Table 3. Ionization energy of some elements
Element	IE (eV)
gold (Au)	9.23
arsenic (As)	9.79